formula; symmetry; system; theory; remark; calculated band gap [eV]; measured
ordered In0.75Ga0.25P0.5As0.5; Amm2, no. 38; -; RS-DDH; -; 0.6; -
ZrRuIr2; P4/mmm; -; DFT-HSE06; -; 0.0; -
BN; F-43m, no. 216; -; WC; -; 4.3; band gap = 6.0 eV (cubic)
silver zinc gallium selenide AgZnGaSe3; I-42d, no. 122; -; DFT-HSE06; -; 1.5; -
Ca(AsF3)(AsF6)2; P2_12_12_1, no. 19; -; DFT-HSE06; -; 7.2; -
Mn4FePtPd4 intermetallic; P4mm, no. 99; -; AM05; not the ground state; 0.0; -
zincblende ZnS; -; ε_[001] = -1%, uniaxial; DFT-HSE06; -; 3.2; unstrained ZnS (zinc blende, F-43m): band gap = 3.7 eV
SbSiTe3; R-3, no. 148; -; G0W0 with spin-orbit coupling; -; 0.6; band gap = 0.6 eV (powder, optical absorption edge)
lanthanum copper iridium oxide La2CuIrO6; C2/m, no. 12; -; DFT-HSE06; -; 1.6; -
YHOS; P21/m; -; DFT-PBEsol; -; 2.5; -
scandium silicide Sc2Si; Pnma, no. 62; -; DFT-r2SCAN; -; 0.0; -
GaBNP; Pmc21; -3.6% uniaxial strain along [100]; GW (G₀W₀@r²SCAN); -; 1.2; -
ordered Hg0.75Zn0.125Cd0.125Te; P1, no. 1; -; DFT-PBEsol; -; 0.0; -
mercury zinc sulfide Hg2ZnS3; Cmc2_1, no. 36; -; DFT-HSE06; -; 1.3; -
Ra2LaCu2CoO7; Pmmm, no. 47; -; DFT-HSE06; -; 1.6; -
La2OSeF2; R-3m, no. 166; -; DFT-r2SCAN; -; 3.1; -